Calculated properties

In experiments on Ca4Bi6O13 (Amm2), the band gap is 2.82 eV (powder, diffuse reflectance). At the DFT-HSE06 level, the calcium bismuth oxide Ca₄Bi₆O₁₃ in No. 38 shows a calculated energy gap including spin-orbit interaction of 2.79 eV.
According to r2SCAN+SOC, LiTeF₅ in No. 9 has a VB spin splitting of 0.00 meV, a spin splitting of the conduction band of 26 meV and a k-linear conduction-band spin-splitting coefficient of 0.24 eV Å.
According to DFT-r2SCAN, the Ni-Ir compound NiIr₅ in No. 38 has an electric field gradient Vzz at Ni of 1.35 ×10²¹ V/m², a nickel electric field gradient (EFG) asymmetry parameter of 0.77, an abs(CQ) for Ni of 5.28 MHz and a highest Ni NQR frequency of 2.89 MHz.
According to r2SCAN shifted to the HSE06 gap, petedunnite (CaZnSi₂O₆) in No. 15 has a photon energy at which the direct absorption coefficient reaches 1 μm⁻¹ of 6.69 eV, a calculated blueshift of the absorption onset from the bandgap of 0.51 eV, a photon energy at which the direct absorption coefficient reaches 10 μm⁻¹ of 7.84 eV, a linear absorption coefficient (direct transitions, 589 nm) of 0.00 per μm and an ideal solar cell efficiency for a 0.5 μm thick absorber with direct absorption only of 0.0 %.
According to DFT-r2SCAN, the Zr-Cu compound ZrCu₅ in No. 216 has an E_form of -0.14 eV atom⁻¹.
According to DFT-r2SCAN, YVB4 in Pbam has an unscreened free-electron (Drude) plasma energy of 1.88 eV, a minimum unscreened plasma energy over polarizations of 1.43 eV, a position of the lowest plasmon resonance of 19.98 eV, a solar absorptance of an opaque sample of 51 %, a visible transmittance T_vis at a film thickness of 10 nm of 26 % and a spectral width of the indefinite-permittivity range of 0.00 eV.
At the DFT (LDA) level, the (110) facet of ordered Zr₀.₅Ti₀.₅Pd in No. 123 (6.5 Å film) shows a density of electronic states g(E) within roughly 0.2 eV on either side of the Fermi level of 1.070 states/eV per atom.
At the DFT-r2SCAN level, TiTa2Ir in P42/mmc shows an E_form of -0.58 eV atom⁻¹.
According to DFT-r2SCAN, the sodium silver gallium selenide NaAgGa₂Se₄ in No. 121 has an electron band mass of 0.15 mₑ.
At the DFT-r2SCAN level, the Ti-Nb-Ir compound Ti₂NbIr in No. 40 shows a largest sphere-integrated spin magnetic moment of 0.33 μB.
At the DFT-r2SCAN level, the barium cadmium vanadium oxide BaCdV₂O₇ in No. 62 shows an effective hole mass parallel to b of 1.6 mₑ, a hole eff. mass (a direction) of 5.6 mₑ and a hole mass parallel to the c-axis of 19 mₑ.
At the r2SCAN shifted to the HSE06 gap level, SrCa₂BN₃ in No. 123 shows a calculated blueshift of the absorption onset from the bandgap of 1.01 eV, a photon energy at which the direct absorption coefficient reaches 10 μm⁻¹ of 2.60 eV, a linear absorption coefficient (direct transitions, 589 nm) of 2.7 per μm and an ideal solar cell efficiency for a 0.5 μm thick absorber with direct absorption only of 10.5 %.